Simulation summary

At the DFT (r2SCAN) level, TiGa4O8 (C2/m) (at a temperature of 600 K) shows a phonon frequency at 50% of cumulative κ_lat (grain size 100 nm) of 113 cm⁻¹ and a phonon frequency at 90% of cumulative κ_lat (grain size 100 nm) of 290 cm⁻¹. According to r²SCAN+rVV10, Sc2HoRb3S6 (C2/m) has a mean Bader atomic volume of rubidium of 26.1 Å³, a mean Bader atomic volume of holmium of 15.1 Å³, a mean Bader atomic volume of scandium of 10.4 Å³ and a mean Bader atomic volume of sulfur of 30.7 Å³. According to DFT-PBEsol, a (111) slab of Nb5Ge4 (Pnma) has a surface formation energy of 1.75 J m-2. At the DFT (r2SCAN) level, AgO (silver(II) oxide) (P42/mmc) shows a net spin moment of 0.00 Bohr magnetons per atom. According to r²SCAN+rVV10, RbH2I (Pmmn) has an n-type DOS effective mass of 1.1 m_0, a 300 K effective density of conduction-band states N_C of 3e+19 cm⁻³, an energy of the next conduction band above the lowest one of 0.34 eV, an effective mass of a hole (m*_h) of 3.1 m_0, a valence band DOS mass of 3.4 m_0 and an effective density of states in the valence band at room temperature of 1.6e+20 cm⁻³. At the DFT (LDA) level, Ca6Te2Se3 (C2/m) shows an isotropic shear modulus μ (Hill approximation) of 28.29 GPa, a Hill Young's modulus E_H of 69.64 GPa, a Voigt-Reuss-Hill Poisson ratio ν_VRH of 0.231, a polycrystalline longitudinal sound velocity of 4.566 km s⁻¹ and a v_t (polycrystal) of 2.701 km s⁻¹. According to hybrid DFT (HSE06), Bi2Ti2O7 (Fd-3m) has a theoretical minimum vertical gap between the valence and conduction bands of 3.90 eV, a bandgap calculated with spin–orbit coupling (SOC) of 3.38 eV and a theoretical direct band gap with SOC of 3.38 eV. In experiments on it, the band gap is 2.9 eV (powder) and the band gap is 2.8 eV (pyrochlore, approximate). At the DFT (r2SCAN) level, UCrB4 (Pbam) shows a U 6d orbital occupancy per atom of 2.8, a normalized first moment of the occupied U 6d projected density of states about E_F of -4.45 eV, a U 5f orbital occupancy per atom of 2.8, a normalized first moment of the occupied U 5f projected density of states about E_F of -1.18 eV, a Cr 3d orbital occupancy per atom of 4.9 and a normalized first moment of the occupied Cr 3d projected density of states about E_F of -2.55 eV. At the DD-r²SCANH level, DyNbO4 (dysprosium niobate) (I41/a) (remark: 4f levels left out) shows a theoretical bandgap of 6.34 eV. When DyNbO4 (C2/c) is measured, the optical gap is 4.93 eV (from a fit with excitons, not a Tauc plot, at room temperature, by diffuse reflectance, on a powder). At the r²SCAN with spin–orbit coupling level, holes in Bi12GeO20 (I23) shows a 300 K Seebeck coefficient when doped to 1e+18 carriers per cubic centimeter of 622 μV K⁻¹, a 300 K Seebeck coefficient when doped to 1e+19 carriers per cubic centimeter of 424 μV K⁻¹, a 300 K Seebeck coefficient when doped to 1e+20 carriers per cubic centimeter of 231 μV K⁻¹ and a 300 K Seebeck coefficient when doped to 1e+21 carriers per cubic centimeter of 80 μV K⁻¹. At the DFT (r2SCAN) level, a random solid solution of Gd1.25La0.75O3 (P-3m1) shows an average La–O bond length of 2.50 Å and an average Gd–O bond length of 2.43 Å. At the hybrid DFT (HSE06) level, the N-vacancy pair (N_S–V_S) in 2H-molybdenum disulfide (P63/mmc) (remark: shallow levels aren't counted) shows a q_max (most positive stable charge) of 1 e and a most negative stable charge state of -1 e. According to DFT (r2SCAN), ZnRuFeV (F-43m) has a closest Fe–Zn contact distance of 2.55 Å, a closest V–Fe contact distance of 2.55 Å and a closest V–Ru contact distance of 2.55 Å. At the hybrid DFT (HSE06) level, the Sn-Te pair (Sn_In–Te_As) in CuAu-I ordered GaInAs2 (ordered alloy) shows a spin magnetic moment in the +2 charge state of 0 Bohr magnetons. At the r²SCAN+rVV10 with HSE06 band edges level, the rhombohedral SrNiF6(10-10)/trigonal CdAs2O6(10-10) interface shows a ΔE_v (film relative to the substrate) of -0.73 eV and a ΔE_c (film relative to the substrate) of -1.11 eV. At the HSE12 level, a film, in (11-20) orientation, of GaInTe (approximately 8 Å thick) (remark: doubtful: this k-mesh is coarse for a metal) shows a work function of 3.89 eV. At the r²SCAN+U level, a neutral O vacancy in Mg2VO3 (Immm) (site 2d at 0.5 0 0.5, O-rich) shows a net moment change of 0.0 Bohr magnetons. At the r²SCAN+rVV10 level, a (110) slab of Be2TeSe (I-42d) shows a surface semilocal EA of 3.19 eV and a VBM depth below vacuum (semi-local functional) of 5.74 eV. According to DFT (r2SCAN), K2Be5As4 (Cmcm) has a formation energy relative to the convex hull of 42 meV atom⁻¹, an E_coh per atom of 3.30 eV/atom and a mass density of 3.78 g/cm³. According to r²SCAN+U, Cr2Mg2O7 (P-1) has a theoretical minimum vertical gap between the valence and conduction bands of 0.55 eV. According to r²SCAN+rVV10 with HSE06 band edges, 4H SiC(10-10) with a hexagonal Hf(10-10) overlayer (remark: this method failed a lab check: a barrier's change between two metals on one substrate) has a barrier height Φ_Bn of 1.59 eV and a barrier height Φ_Bp of 1.55 eV. At the DFT (r2SCAN) level, CdMgO2 (R3m) (pressure: 2 GPa) (remark: without LO-TO splitting) shows a highest optical phonon frequency at Γ of 583 cm⁻¹. According to r²SCAN with HSE06 band edges, the Pd vacancy in PdCa2O4 (Pbam) (remark: further charges may be stable) has a (3-/4-) charge transition level above the VBM of 2.42 eV and a (3-/4-) charge transition level below the CBM of 0.02 eV. According to HSEsol, Al5As3S3 (Cm) has an ion-clamped dielectric constant of 6.34, a min ω_opt(Γ) of 84 cm⁻¹ and a highest optical phonon frequency for q → 0 including the nonanalytic term of 474 cm⁻¹.